First-principles data

Task: estimate the PBE0@PBE result for GaBP2 (space group R3m) (+3% biaxial strain in the (0001) plane).
Answer: computed band gap E_g 2.1 eV

Task: estimate the LDA result for matlockite-type BaFCl (space group P4/nmm).
Answer: computed band gap E_g 5.5 eV

Task: estimate the PBEsol result for Be (space group P63/mmc) (at 3 GPa).
Answer: relative volume change -2.300 %

Task: estimate the r²SCAN+rVV10 result for KTl4Se2I (space group I4/mcm).
Answer: crystal density 7.48 g/cm3, energy above the convex hull of competing phases 19 meV/atom and cohesive energy of the solid 2.87 eV per atom

Q: What does optB88-vdW give for a two-dimensional structure of 1T-platinum diselenide (space group P-3m1) (3 layers)?
A: The cleaving energy is 0.5 J/m2.

Q: What does PBEsol give for marcasite-type RuSb2 (space group Pnnm) (+0.75% biaxial strain in the (100) plane)?
A: The longest Ru bond length in the first coordination shell is 2.651 Å and the strain perpendicular to the (100) plane is -0.534 %.

Task: estimate the PET-OMat-S+D3(BJ) (machine-learned potential) result for Al4PAsSb2 (space group I-42m).
Answer: lowest Γ-point phonon frequency excluding acoustic modes (imaginary reported as negative) 78.19 cm⁻¹, Tr(κ_L)/3 at 300 K 29.61 W/m·K, phonon thermal conductivity perpendicular to the c-axis at 300 K 31.78 W/m·K, lattice thermal conductivity parallel to c (300 K) 25.25 W/m·K and average lattice thermal conductivity of the isotopically pure crystal at 300 K 30.14 W/m·K

Task: estimate the PBE result for Ba2La2Ac2Rh11 (space group P-3m1).
Answer: crystal density 9.79 g/cm3, energy above the convex hull of competing phases 30 meV/atom, cohesive energy of the solid 5.30 eV per atom and Fermi-level density of states 0.64 per eV per atom

Task: estimate the r2SCAN result for NaTeO3 (space group R3).
Answer: formation energy -1.3 eV per atom

Task: estimate the the learned potential PET-OMat (on structures that it relaxed and DFT didn't) result for NaUO2(BO3) (space group P63/mmc) (ion: Na, by: vacancy).
Answer: vacancy-mediated Na migration barrier (MLIP) 1.75 eV and activation energy for sodium migration in all three dimensions by the vacancy mechanism, from a machine-learned interatomic potential 2.87 eV

Task: estimate the HSEsol result for ordered ZrI1.25Br0.75 (space group Cm).
Answer: computed min. direct gap 1.01 eV, crystal density 5.89 g/cm3 and energy above the convex hull of competing phases 17 meV/atom

Q: What does r2SCAN give for cubic Laves phase CaPd2?
A: The solar-weighted absorptance of a planar surface is 40 %, the plasmonic figure of merit −ε′/ε″ at 800 nm is 0.34, the 800 nm reflectivity is 67 %, the luminous transmittance in daylight (10 nm film) is 32 %, the polarised reflectance contrast ΔR at 800 nm is 0 points and the ratio of the two largest principal plasma energies (smaller/larger) is 1.

Task: estimate the r²SCAN+rVV10 result for CsSn2I5 (space group I4/mcm).
Answer: formation energy -0.9 eV per atom

Q: What does r2SCAN give for ScPdBe (space group Pnma)?
A: The bulk modulus B_0 is 118 GPa.

Task: estimate the Boltzmann equation in PET-OMat, on a structure that the potential relaxed and DFT didn't result for K4UO5 (space group P4/n) (temperature: 300).
Answer: off-diagonal share of the lattice thermal conductivity at 300 K in an MLIP-based BTE calculation 11 %, four-phonon scattering fraction for heat-carrying phonons at 300 K (BTE, MLIP) 8 % and κ-weighted median phonon MFP (MLIP, BTE, 300 K) 28.2 nm

Q: What does r2SCAN give for Ca2Co2GaSi3 (space group Amm2)?
A: The crystal density is 4.27 g/cm3, the energy above the convex hull of competing phases is 152 meV/atom, the cohesive energy of the solid is 4.21 eV per atom and the Fermi-level density of states is 0.57 per eV per atom.

Task: estimate the HSE06 result for Ag2WS4 (silver tungsten sulfide) (space group I-42m).
Answer: computed min. direct gap 2.42 eV

Task: estimate the r2SCAN result for LaCuS2 (space group P2_1/c).
Answer: electron density-of-states effective mass 0.74 mₑ, smallest principal value of the conduction-band effective mass tensor 0.50 mₑ, electron effective mass in the heaviest direction 1.74 mₑ, vertical energy gap from the conduction band edge to the next band up 0.93 eV, m*_DOS,h 0.84 mₑ and lowest hole effective mass in any crystal direction 0.31 mₑ

Task: estimate the r2SCAN result for Li4Mn2P2S (space group P4/nmm).
Answer: crystal density 2.66 g/cm3, energy above the convex hull of competing phases 2 meV/atom and cohesive energy of the solid 3.52 eV per atom

Task: estimate the LDA result for wurtzite mercuric telluride.
Answer: G_H 14.25 GPa, Hill-averaged Young's modulus 38.87 GPa, C11 67.64 GPa, C12 41.07 GPa, C13 32.49 GPa and C33 80.14 GPa
Experimentally, HgTe (F-43m) has a shear modulus of 14.7 GPa and a Young's modulus of 39.4 GPa (290 K, Hill average from single-crystal stiffnesses).

Q: What does r²SCAN with the coupling to phonons give for BaPdSn3 (space group I4mm)?
A: The γ (r2SCAN) is 5.40 mJ/(mol K²).

Q: What does r2SCAN give for fcc calcium?
A: The V/N is 43 A^3/atom.
As measured, Ca (Fm-3m) has a volume of 43.93 Å³/atom (298 K, diffraction).

Q: What does PBEsol give for NiAl3 (nickel trialuminide) (space group P-6m2) (remark: without LO-TO splitting)?
A: The ω_max(Γ) is 354 cm⁻¹.

Q: What does r2SCAN give for LaCd2SbO6 (space group P-1)?
A: The crystal density is 7.18 g/cm3, the energy above the convex hull of competing phases is 16 meV/atom and the cohesive energy of the solid is 4.64 eV per atom.